## trigonal RbNaMnCl₆ (P312)
HSE06 results
calculated E_gap: 2.39 eV

## trigonal MgZn₃S₂Se₂ (P3m1)
PET-OMAD-S (machine-learned potential) results
formation energy: -0.88 eV/atom

## TaWTeSe3 (Pm)
HSE06 results
magnitude of the largest W magnetic moment within atomic spheres: 0.28 μ_B

## orthorhombic Ti₅ON₄ (Immm)
r2SCAN results
electric field gradient V_zz at O: -0.10 ×10²¹ V/m²
electric field gradient asymmetry η at the oxygen nucleus: 0.06
magnitude of the O quadrupole coupling constant: 0.063 MHz
maximum oxygen nuclear quadrupole resonance (NQR) frequency: 0.019 MHz

## cubic PdCuAg₂ (F4̄3m)
r2SCAN results
real part of the relative permittivity at 633 nm: -6.6
ε″(633 nm): 11

## W2STeSe2 (Cm)
LDA results
calculated E_gap: 0.65 eV

## monoclinic ordered In₀.₅Al₀.₅F₂ (C2/m)
r²SCAN+rVV10 results
mean atomic volume: 14.9 Å³ per atom

## orthorhombic Ti₃Nb₃Ir₂ (Pmm2), neutral missing Ti atom (site 2 of 2), 32-atom supercell, elemental reference states
PET-OMAD-S (machine-learned potential) results
formation energy E_f: 2.79 eV

## monoclinic La₂Rh₂Ge (C2/c)
r2SCAN results
real part of the relative permittivity at 633 nm: 4.1
ε″(633 nm): 20

## C9H4Cl3IO (P-1)
r²SCAN+rVV10 results
nearest-neighbour bond length d(C–H): 1.08 Å
d_NN(C–C): 1.21 Å
nearest-neighbour bond length d(C–O): 1.35 Å
nearest-neighbour bond length d(C–Cl): 1.72 Å
nearest-neighbour bond length d(C–I): 1.98 Å

## Cu6GeNbS8 (P63mc), at 300 K
r2SCAN results
remark: metallic, and in good metals electrons carry most of the heat; the lattice part leaves out scattering by electrons, so may be too high
lattice thermal conductivity κ_L in the a direction: 5.2 W/(m K)
lattice thermal conductivity along the b axis: 5.2 W/(m K)
c-axis lattice thermal conductivity: 4.0 W/(m K)

## monoclinic Ag₃PdF₆ (P2₁/c)
r2SCAN results
electron m* (∥ b): 2.8 m0
effective mass m_n* for electrons 5° away from the a axis: 3.4 m0
m_e* (5° from c*): 4.5 m0

## tetragonal NiAg₄Al₅ (P4/mmm)
PET-OMat-S (machine-learned potential) results
mean atomic volume: 15.8 Å³ per atom

## tetragonal Na₂BaSrAs₂ (P4̄m2)
HSE06 results
lattice parameter along the a axis: 5.194 Å
lattice constant c: 7.345 Å
density: 3.526 g/cm^3
avg. NN distance r_NN: 3.167 Å

## IrOCl3 (P42/mnm)
r²SCAN+rVV10 results
Ir 5d orbital occupancy per atom: 6.7
band center ε_5d − E_F of occupied Ir states: -4.32 eV
O 2p orbital occupancy per atom: 4.7
band center ε_2p − E_F of occupied O states: -5.36 eV
Cl 3p orbital occupancy per atom: 5.2
band center ε_3p − E_F of occupied Cl states: -2.45 eV

## orthorhombic RbSO₂Br (Pmmn)
r²SCAN+rVV10 results
m_h* (∥ a): 0.24 m0
b-axis hole mass m_h,b: 26 m0
m_h* (∥ c): 29 m0

## orthorhombic Sm₂SiO₄Te (Pbcm)
r2SCAN results
mean atomic volume: 15.5 Å³ per atom
lab value: volume 15.22 Å³/atom (diffraction)

## tetragonal EuIrSi₃ (I4mm), (001) slab, half a layer of Eu termination above Si
r2SCAN results
E_vac − E_F: 3.05 eV

## CaCuMnSe3 (P21/m)
r2SCAN results
formation energy: -1.08 eV/atom

## tetragonal Ga₂SnTe (I4̄2d), (110) slab, Ga₂SnTe termination above Ga₂SnTe, from the bulk band edges
r²SCAN+rVV10 results
surface ionization potential: 4.60 eV

## trigonal LaCrTeO₆ (P3̄1c)
r²SCAN+U results
CBM effective mass: 1.40 m0

## triclinic CdHg₅S₂Se₄ (P1)
r2SCAN results
remark: doubtful
formation energy: -0.31 eV/atom

## La3Rh2Cu2Si4 (Immm)
r2SCAN results
bare Drude plasma energy: 3.24 eV
smallest principal Drude plasma energy ħω_p: 3.12 eV
lowest plasmon energy: 14.49 eV
solar absorptance of an opaque sample: 49 %
T_lum (film thickness 10 nm): 34 %
width of the hyperbolic frequency range: 0.00 eV

## tetragonal LaCu₉Sn₄ (I4/mcm)
r2SCAN results
mean atomic volume: 16.3 Å³ per atom

## tetragonal Cd₄TeSe₂S (I4̄2m), F substituting for Se, at the chemical potential limit most favorable to the defect
r²SCAN+rVV10 with HSE06 band edges results
remark: further charges may be stable
defect formation energy ΔH_D,q (q = +1, E_F = E_V): 0.00 eV
defect formation energy ΔH_D,q (q = -1, E_F = E_V): 2.98 eV

## tetragonal BaScAs (P4/nmm)
r²SCAN+rVV10 results
Bader partial charge averaged over Ba sites: 0.93 e
Bader partial charge averaged over Sc sites: 1.24 e
Bader partial charge averaged over As sites: -2.17 e

## monoclinic Sr₂TaN₃ (C2/c), self-trapped hole (STH)
r2SCAN results
polaron binding energy: 0.12 eV
level position above the VBM: 0.53 eV
lattice deformation energy: 0.41 eV

## rhombohedral Ti₂PdAl₃ (R3̄m)
PBEsol results
bulk elastic modulus: 124 GPa

## tetragonal AgBiF₄ (P4/mmm), Bi on the Ag site, at the chemical potential limit most favorable to the defect
r²SCAN with HSE06 band edges results
remark: further charges may be stable
defect formation energy ΔH_D,q (q = +2, E_F = E_V): -2.02 eV

## Y3ScO6 (R-3), F on O's site, site 18f at 0.03 0.21 0.4
HSE06 results
ZPL for capture of a valence-band hole (initial charge state 0): 5.54 eV
Franck–Condon shift for hole capture at charge 0: 1.38 eV
mean energy of the phonons coupled to hole capture by a centre of charge 0: 52 meV
Huang–Rhys factor (lower bound) for hole capture in the 0 charge state: 26.7
classical barrier ΔE_b for non-radiative hole capture in the 0 charge state: 3.12 eV
peak photon energy emitted if hole capture by the 0 charge state is radiative: 4.15 eV

## orthorhombic Cs₄AgBr₃ (Cmmm)
r²SCAN+rVV10 results
nearest-neighbour bond length d(Cs–Br): 3.59 Å
nearest-neighbour bond length d(Cs–Ag): 3.68 Å

## rhombohedral Zr₅C₃N₂ (R3̄m), (101̄1) slab, half a layer of Zr termination above N, Zr and C
r2SCAN results
change in distance of the outermost Zr atoms from the slab midplane on relaxation: -0.12 Å